First-principles data

- Sc₄PS₄ in No. 87: r2SCAN stiffness coefficient c11 164 GPa, stiffness coefficient c12 25.3 GPa, stiffness coefficient c13 37.4 GPa, stiffness coefficient c33 196 GPa, stiffness coefficient c44 45.6 GPa, stiffness coefficient c66 52.7 GPa
- Y₂Rh₃Ga₅ in No. 72: r2SCAN unscreened intraband plasma energy 2.52 eV, minimum unscreened ħω_p over polarizations 2.30 eV, ħω of the lowest plasmon 14.74 eV, −ε′/ε″ (633 nm) 0.01, solar energy absorption of an opaque layer 47 %, T_lum (film thickness 10 nm) 30 %
- RbBeTiSe₃ in No. 11: HSE06 theoretical minimum direct band gap 1.11 eV
- MgMnSi in P4/nmm: rVV10 ΔHf -0.19 eV/atom
- BaAgCuSb₂ in No. 129: r2SCAN ΔHf -0.58 eV/atom
- Cs₂Ni(NO₃)₄(010) in No. 2, O (out of 3 O) termination above N, 2 O (out of 3 O) and O: r²SCAN+U surface energy per unit area 0.17 J m⁻²
- Sr₄OF₆ in No. 137, temperature: 600 K: r2SCAN third-order force as a percentage of the second-order force for classical thermal displacements 30, Γ_4ph as a percentage of Γ_total for heat-carrying phonons 11, percent of lattice heat conduction due to interband phonon tunneling 19
- Rb₂Ba(CO₃)₂ in No. 166: r2SCAN ab-plane effective electron mass 0.62 m_0, effective electron mass in the c direction 1.2 m_0
- Y₂IrCu in No. 123: r2SCAN ρλ along the worst axis 11.2 ×10⁻¹⁶ Ω m²
- MoFe₂Pt₉ in No. 123: r2SCAN volume per atom 14.9 Å³ per atom
- BaCuAuP in No. 129: r2SCAN reflectance at 450 nm 33 %, reflectance at 550 nm 30 %, reflectance at 633 nm 41 %, reflectance at 650 nm 42 %
- Zn2Pt19Ag15 in P1, close pair: r²SCAN+SOC (remark: doubtful: it includes the strain energy of another functional's geometry) defect–defect interaction energy (negative if attractive) -0.210 eV
- Na₃AlP₂ in No. 72: HSE06 volume per atom 22.4 Å³ per atom [experimental value: volume = 22.63 Å³/atom (diffraction)]
- Ba2Sn2Bi in Immm: r²SCAN+rVV10 modulus of rigidity 19 GPa, modulus of elasticity 48 GPa
- TiCoAgCu in No. 99, P = 4 GPa: r2SCAN near-Fermi-level density of states (DOS, window half-width ≈ 0.2 eV) 0.851 states/eV per atom, average Fermi velocity 2.403 10⁵ m/s, polarization-averaged intraband plasma energy 3.782 eV, ħω_p,ab 3.978 eV, free-carrier plasma energy in the c direction 3.355 eV, (ρλ)_avg over directions 10.85 10⁻¹⁶ Ω m²
- CaHfTi2O7 in P-1, Ti vacancy, site 2i at 0.08 0.48 0.25: r²SCAN with HSE06 band edges full width at half maximum of the emission band at 300 K for electron capture at charge 0 0.71 eV
- RbTl₂NbBr₈ in No. 10: r²SCAN+SOC magnitude of the valence-band spin splitting 0.00 meV, spin-splitting coefficient αVB 0.00 eV Å, conduction-band spin splitting Δc 0.00 meV, conduction band spin splitting parameter αc 0.00 eV Å
- VCoPt₃ in No. 15: r2SCAN maximum spin moment within an atomic sphere 2.12 μB
- MoO₂(10-1) [P2₁/c] on a HfSi₂(001) [Cmcm] substrate: r²SCAN+rVV10 interfacial work of separation 1.88 J m⁻², shortest nearest-neighbour distance across the interface 1.66 Å, contact potential across the interface 1.74 eV
- Y₃Pt₃Sn in No. 63: r2SCAN (remark: doubtful: it relaxed to a cell whose proportions differ from the given one's by over 8%) theoretical band-gap energy 0.00 eV
- Y₂CuAl₃ in No. 194: r2SCAN ρλ along the worst axis 17.9 ×10⁻¹⁶ Ω m²
- LuNi₄Au in No. 216: r2SCAN imaginary dielectric function ε2 (interband only) at 0.5 eV 71, imaginary dielectric function ε2 (interband only) at 0.75 eV 54, imaginary dielectric function ε2 (interband only) at 1 eV 58, imaginary dielectric function ε2 (interband only) at 1.25 eV 41, imaginary dielectric function ε2 (interband only) at 1.5 eV 38, imaginary dielectric function ε2 (interband only) at 2 eV 23
- CuInSiTe₄ in No. 82, temperature: 900, bands: hse06, carriers: electrons, doping: 19: strained cells' levels (r²SCAN, without spin-orbit coupling) CBM deformation potential E_def 0.9 eV
- Ru₅Ir(10-10) in No. 189, 8.1 Å slab: r²SCAN+SOC electron work function 4.38 eV
- GaAs/Al0.0625Ga0.9375As0.75P0.25 on GaAs(001): HSE06+SOC conduction-band offset (Al₀.₀₆₂₅Ga₀.₉₃₇₅As₀.₇₅P₀.₂₅ minus GaAs) 0.157 eV, valence-band offset (GaAs minus Al₀.₀₆₂₅Ga₀.₉₃₇₅As₀.₇₅P₀.₂₅) 0.107 eV, theoretical band gap of GaAs 1.30 eV, theoretical band gap of Al₀.₀₆₂₅Ga₀.₉₃₇₅As₀.₇₅P₀.₂₅ 1.57 eV
- Pt6Ga8Si in R-3: r2SCAN volume per atom 16.3 Å³ per atom
- Pt₂Au in No. 139: r2SCAN real part of the dielectric function at 633 nm -17, optical dielectric constant (imaginary part, 633 nm) 20
- ordered In₀.₂₅Ga₁.₇₅O₃ in No. 2, temperature: 300 K: r2SCAN third-order force as a percentage of the second-order force for classical thermal displacements 15, Γ_4ph as a percentage of Γ_total for heat-carrying phonons 4
- NbCo₂ in No. 123, j: 0.44, double counting: fixed, bands: r2scan, kelvin: 600: r²SCAN+DMFT at 600 K with J = 0.44 eV and a fixed double counting share of the density of states projected onto magnetic ions at the poorer gap edge in dynamical mean-field theory (0 if there is no gap or a wide band sets it) 0.00 %
- BaIrRhC₂ in No. 119: PBEsol lowest zone-center optical phonon frequency (negative if imaginary) 54.56 1/cm, phonon-induced electrical resistivity parallel to the basal plane at 300 K 28.96 uOhm cm, c-axis resistivity due to electron-phonon scattering at 300 K 23.90 uOhm cm, λep 0.262, mean free path le of conduction electrons at 300 K 10.81 nm
- Ti3SiC2 in P63/mmc: OFR2 elastic stiffness c33 366 GPa, elastic stiffness c44 153 GPa, elastic stiffness c66 143 GPa
- Ga₂Al₅IrO₁₂ in No. 2: HSE06 theoretical band-gap energy 3.49 eV